Within first-order quasi-harmonic phonons in HSE06 (with r2SCAN's k-mesh correction), calcium ferrite-type MgAl2O4 in Pnma is found to have a HSE06 bulk modulus (Reuss average) at room temperature of 205.2 GPa, an average linear CTE (300–1000 K, HSE06) of 10.93 10⁻⁶/K, a HSE06 direction-averaged linear CTE at room temperature of 8.8 10⁻⁶/K, a thermodynamic Grüneisen parameter at room temperature calculated with the HSE06 hybrid functional of 1.69, a C_p(300 K) from HSE06 of 120.4 J/(mol K) and a HSE06-calculated thermal pressure slope α_V·K_T at room temperature of 5.53 MPa/K. Measurements on it find a bulk modulus of 213 GPa (calcium ferrite type, equation-of-state fit, K' fixed to 4). Measurements on MgAl2O4 (Fd-3m) find a heat capacity of 28 cal/(mol K) (288 to 319 K). Measurements on MgAl2O4 (cubic, Fd-3m) find a linear thermal expansion coefficient of 7.6 10⁻⁶/K (298 K). Measurements on MgAl2O4 (fcc, Fd-3m) find a Grüneisen parameter of 1.41 (high-temperature limit, thermal expansion data).
Ba2YCr3O7 in Pmmm was studied in r2SCAN+U, where its 50 K vibrational entropy equals 17 J/(mol K), its 100 K vibrational entropy equals 72 J/(mol K), its 200 K vibrational entropy equals 190 J/(mol K), its 298 K vibrational entropy equals 287 J/(mol K), its 600 K vibrational entropy equals 490 J/(mol K) and its 1000 K vibrational entropy equals 650 J/(mol K).
Th2Re2Si2C in C2/m was studied in r2SCAN meta-GGA, where its distance to the convex hull equals 0.0 meV per atom, its cohesion energy equals 6.93 eV atom⁻¹, its total density of states (TDOS) at E_F equals 0.27 per eV per atom, its unrenormalized Sommerfeld coefficient γ_0 equals 4.48 mJ/(mol K²), its density ρ equals 11.57 g/cc and its ΔH_f (incl. SOC) equals -0.654 eV atom⁻¹.
Within r2SCAN meta-GGA, ThRu2 in Fd-3m is found to have a distance to the convex hull of 59 meV per atom, a cohesion energy of 6.48 eV atom⁻¹, a total density of states (TDOS) at E_F of 1.06 per eV per atom, an unrenormalized Sommerfeld coefficient γ_0 of 7.50 mJ/(mol K²), a density ρ of 12.94 g/cc and a ΔH_f (incl. SOC) of -0.317 eV atom⁻¹. When it is measured, the formation enthalpy is -86.5 kJ/mol (by direct synthesis calorimetry).
cubic SrLaNi4 in F-43m was studied in r2SCAN meta-GGA, where its distance to the convex hull equals 124 meV per atom, its cohesion energy equals 4.14 eV atom⁻¹, its total density of states (TDOS) at E_F equals 0.87 per eV per atom, its unrenormalized Sommerfeld coefficient γ_0 equals 12.24 mJ/(mol K²) and its density ρ equals 7.82 g/cc.
Within r2SCAN meta-GGA, orthorhombic La2Zn3Sn in Fmmm is found to have a distance to the convex hull of 30 meV per atom, a cohesion energy of 3.15 eV atom⁻¹, a total density of states (TDOS) at E_F of 0.55 per eV per atom, an unrenormalized Sommerfeld coefficient γ_0 of 7.74 mJ/(mol K²), a density ρ of 6.65 g/cc and a ΔH_f (incl. SOC) of -0.559 eV atom⁻¹.
Within r2SCAN meta-GGA, tetragonal MgIn2Ga2 in P4/mbm is found to have a distance to the convex hull of 98 meV per atom, a cohesion energy of 2.43 eV atom⁻¹, a total density of states (TDOS) at E_F of 0.42 per eV per atom, an unrenormalized Sommerfeld coefficient γ_0 of 4.95 mJ/(mol K²) and a density ρ of 5.94 g/cc.
a-Al28.8Mg10.8B7.5O28N24.8 was studied in r2SCAN+rVV10 (remark: a learned potential made the glass), where its S_vib at room temperature equals 1.54 k_B per atom and its zero-point energy (ZPE) equals 96.0 meV per atom.
Within r2SCAN meta-GGA, La3RuAg2 in Immm is found to have a distance to the convex hull of 116 meV per atom, a cohesion energy of 4.17 eV atom⁻¹, a total density of states (TDOS) at E_F of 0.72 per eV per atom, an unrenormalized Sommerfeld coefficient γ_0 of 10.20 mJ/(mol K²) and a density ρ of 7.00 g/cc.
SrAu8Bi3 in P3m1 was studied in r2SCAN meta-GGA, where its distance to the convex hull equals 53 meV per atom, its cohesion energy equals 3.20 eV atom⁻¹, its total density of states (TDOS) at E_F equals 0.21 per eV per atom, its unrenormalized Sommerfeld coefficient γ_0 equals 6.0 mJ/(mol K²), its density ρ equals 14.4 g/cc and its ΔH_f (incl. SOC) equals -0.172 eV atom⁻¹.
Within r2SCAN meta-GGA, tetragonal ZrTa4Ir5 in P4/mmm is found to have a distance to the convex hull of 56 meV per atom, a cohesion energy of 7.98 eV atom⁻¹, a total density of states (TDOS) at E_F of 0.77 per eV per atom, an unrenormalized Sommerfeld coefficient γ_0 of 18.1 mJ/(mol K²), a density ρ of 18.25 g/cc and a ΔH_f (incl. SOC) of -0.668 eV atom⁻¹.
Within r2SCAN, harmonic, at constant volume, tetragonal Re4Al3 in I4/mmm is found to have a harmonic heat capacity C_V at 298 K (r2SCAN) of 154.7 J/(mol K).